Calculated properties

r2SCAN+rVV10 predicts that Ag2CdSiTe3S (space group Cm) has a mean Bader atomic volume of silver of 23.8 Å3, a mean Bader atomic volume of cadmium of 23.8 Å3, a mean Bader atomic volume of silicon of 13.6 Å3, a mean Bader atomic volume of tellurium of 38.1 Å3 and a mean Bader atomic volume of sulfur of 27.7 Å3. EAM (force field) gives an intermetallic MoFe4(100) slab (space group I4/m, No. 87) (9.6 Å thick film) an E_surf of 1.94 J/m2. PBEsol on HSE06 bands with spin–orbit coupling gives electron transport in ferroelectric orthorhombic zirconium oxide a maximum phonon energy of 99 meV. r²SCAN gives intermetallic YCrGa5 (space group P4/mmm, No. 123) a local magnetic moment on Y of -0.04 Bohr magnetons and a local magnetic moment on Cr of 2.84 Bohr magnetons. r²SCAN predicts that Ag2N11H3 (space group P21/c, No. 14) has a B/G of 2.88, a P-wave velocity VP of 3.24 km s⁻¹, a shear wave velocity of 1.58 km s⁻¹, a mean sound speed of 1.77 km s⁻¹, a Debye temp. of 230 K and a minimum lattice thermal conductivity κ_min of 0.68 W m-1 K-1. r2SCAN+U and HSE06 gives Ba3CoSb2O9 (space group P63/mmc) a frequency of the strongest IR mode of 656 cm-1, an absolute infrared intensity of the most intense band of 2230 km/mol, a total infrared intensity of 9758 km/mol and a highest polar LO phonon frequency of 736 cm-1. r2SCAN with spin–orbit coupling gives electron transport in chalcopyrite lithium indium telluride a 600 K Seebeck coefficient when doped to 1e+18 carriers per cubic centimeter of -540 μV/K, a 600 K Seebeck coefficient when doped to 1e+19 carriers per cubic centimeter of -352 μV/K, a 600 K Seebeck coefficient when doped to 1e+20 carriers per cubic centimeter of -209 μV/K and a 600 K Seebeck coefficient when doped to 1e+21 carriers per cubic centimeter of -109 μV/K. HSE predicts that hollandite-type manganese dioxide has a volume per atom of 11.1 Å³ per atom. As measured, it has a volume of 11.43 Å³/atom (diffraction). PBEsol+DMFT gives MoHf4C2N3 (space group I4mm, No. 107) a long-time d-shell moment in the paramagnet (maximum over sites) of 0.142 Bohr magnetons, a largest instantaneous d-shell magnetic moment of 1.737 Bohr magnetons and a quasiparticle mass enhancement 1/Z of 1.063. GGA-PBEsol gives the titanium molybdenum carbide TiMoC2 (space group I41/amd, No. 141) a shear modulus G of 209 GPa and a modulus of elasticity in tension of 515 GPa. GGA-PBEsol gives A15 PtV3 (space group Pm-3n, No. 223) (uniaxial [110] strain of +1.5%) an electronic density of states near the Fermi level (within about 0.2 eV) of 1.422 states/eV per atom, an energy relative to the unstrained structure of 2.390 meV atom⁻¹ and a σ_uniaxial (tensile > 0) of 3.769 GPa. RPA@PBEsol predicts that intermetallic CrFe2Al (space group F-43m, No. 216) (remark: doubtful: it includes the strain energy of another functional's geometry) has a ΔHf of -0.10 eV atom⁻¹. r2SCAN+rVV10 predicts that γ-CsPbI3 (space group Pnma) has a Cs 5p electron count per atom (filled states) of 6.0, an occupied Cs 5p band center relative to the valence band maximum of -7.74 eV, a Pb 6s electron count per atom (filled states) of 2.0, an occupied Pb 6s band center relative to the valence band maximum of -7.25 eV, a Pb 6p electron count per atom (filled states) of 1.6 and an I 5p electron count per atom (filled states) of 5.4. r2SCAN+U+rVV10 gives molysite (FeCl3) (space group R-3) a mean Bader atomic volume of iron of 9.1 Å3 and a mean Bader atomic volume of chlorine of 27.7 Å3. HISS gives an intermetallic SrGa6(101) slab (space group P4/nbm, No. 125) (4.8 Å thick film) a calculated energy gap of 0.00 eV. PET-OMat-S (machine-learned potential) predicts that the scandium indium aluminum nitride Sc3In3Al2N8 (space group P2/m, No. 10) has an isotropic shear modulus μ (Hill approximation) of 106.3 GPa, an E_VRH of 268.1 GPa, a Γ-point frequency of the computational cell's topmost phonon branch of 633.8 cm-1, a Poisson's ratio νH in the Hill approximation of 0.261, an aggregate compressional wave velocity VP of 7.465 km s⁻¹ and a transverse elastic wave velocity in the polycrystal of 4.245 km s⁻¹. r²SCAN gives intermetallic InGa3Al (space group C2/m, No. 12) a N(EF) of 0.31 per eV per atom. HSE predicts that Ca4AlTi3Si4O19F (space group P-1) has a calculated energy gap including spin-orbit interaction of 4.76 eV. PET-MAD-S 1.6 (machine-learned potential) predicts that BaHCl (space group P4/nmm) has a volume per atom of 23.2 Å³ per atom. In the lab, BaHCl (P4/nmm) shows a volume of 23.29 Å³/atom (diffraction). r²SCAN predicts that intermetallic VCoPd (space group I4mm, No. 107) (non-spin-polarized) has a ΔHf of -0.04 eV atom⁻¹. r2SCAN-L gives Co4Fe8SiGe3 (space group P-43m, No. 215) an electronic density of states near the Fermi level (within about 0.4 eV) of 0.583 states/eV per atom, a spin polarisation of the electronic states near the Fermi level of 2.14 % and a maximum site-projected spin moment of 2.723 Bohr magnetons. r²SCAN predicts that the barium silver zinc fluoride BaAgZnF7 (space group P21/c, No. 14) has an effective mass of holes at 2° to the ab-plane normal of 6.3 m0 and a hole effective mass at 2° from the a axis of 50 m0. r²SCAN gives AgCoSe4 (space group P2/m) a ρλ along the worst axis of 239 ×10⁻¹⁶ Ω m². r²SCAN predicts that the ytterbium ruthenium oxide Yb6RuO12 (space group R-3, No. 148) has a plasma energy ħω_p of 0.79 eV, a Fermi velocity vF (rms) of 0.78 ×10⁵ m/s, a resistivity–mean free path product (ρλ) of 64.9 ×10⁻¹⁶ Ω m², a minimum plasma energy ħω_p of 0.76 eV, a maximum Drude plasma frequency of 0.85 eV and a ρλ along the most favorable axis of 58.2 ×10⁻¹⁶ Ω m².